DFT (r2SCAN) predicts that GaIrNi (P3m1) has an incompressibility of 232 GPa.
r2SCAN+rVV10 predicts that GaCd2CuSe2S2 (Cm) has an incompressibility of 47 GPa.
PET-MAD-S 1.6 (machine-learned potential) predicts that GaCuMg2Se4 (Aem2) has an incompressibility of 54 GPa.
DFT (LDA) gives zinc blende CuI (pressure: 2 GPa) an incompressibility of 66 GPa. Measurements on CuI (F-43m) find a bulk modulus of 36.6 GPa (powder, high-pressure neutron diffraction).
PET-OMAD-S (machine-learned potential) predicts that ScTlSe2 (P63/mmc) has an incompressibility of 47 GPa.
PET-MAD-S 1.6 (machine-learned potential) gives In2TlRbCl4 (P2/m) an incompressibility of 19 GPa.
PET-OMat-S (machine-learned potential) gives RhVMo2 (P4/mmm) an incompressibility of 234 GPa.
DFT (r2SCAN) gives BeGeN2 (Pmc21) an incompressibility of 212 GPa.
DFT (r2SCAN) predicts that Cr2AgTe4 (Fd-3m) has an incompressibility of 55 GPa.
DFT (r2SCAN) gives Sr3Al2SnGe (Imm2) an incompressibility of 41 GPa.
r2SCAN+U gives La2FeGeO6 (P-1) an incompressibility of 165 GPa.
DFT (r2SCAN) gives LiNa3P2O7 (C2221) an incompressibility of 54 GPa.
DFT (r2SCAN) gives Al12Ta5Ti3Hf8 (Cmm2) an incompressibility of 140 GPa.
r2SCAN+rVV10 gives PbO (Pmn21) an incompressibility of 27 GPa. In experiments on PbO (phase not stated), the bulk modulus is 23.1 GPa.
PET-OMat-S (machine-learned potential) gives CsNa2As (R-3m) an incompressibility of 11 GPa.
DFT (r2SCAN) gives Al8Fe2Eu (Pbam) an incompressibility of 91 GPa.
r2SCAN+rVV10 predicts that SrLaCuSe3 (Cmcm) has an incompressibility of 49 GPa.
DFT (r2SCAN) gives TiV2Mo (Immm) an incompressibility of 164 GPa.
DFT (r2SCAN) predicts that Lu2HgO4 (C2/m) has an incompressibility of 132 GPa.
r2SCAN+rVV10 predicts that C4H12O14P2Zn (P-1) has an incompressibility of 29 GPa.
DFT (r2SCAN) gives Lu3HfV4O12 (P21/m) an incompressibility of 197 GPa.
DFT (r2SCAN) gives wurtz-stannite MnCu2SiSe4 an incompressibility of 67 GPa.
DFT (r2SCAN) predicts that LaMn2Si2 (I4/mmm) has an incompressibility of 87 GPa.
r2SCAN+rVV10 gives C6H8Cl4N4Pd (P21/c) an incompressibility of 25 GPa.